compound  symmetry  system  method  cell volume per atom [A^3/atom]  measured
lithium hexafluoroplumbate  P-31m  -  DFT (PBEsol)  11.4  -
BaO2  Cmcm  -3.6% uniaxial strain along [010]  DFT (PBEsol)  19.6  unstrained BaO2 (I4/mmm): volume = 16.33 Å³/atom (diffraction)
Sr6Si2NF  Fm-3m  -  r2SCAN+rVV10  26.2  -
LiYMgWN4  Pc  -  r2SCAN meta-GGA  13.8  -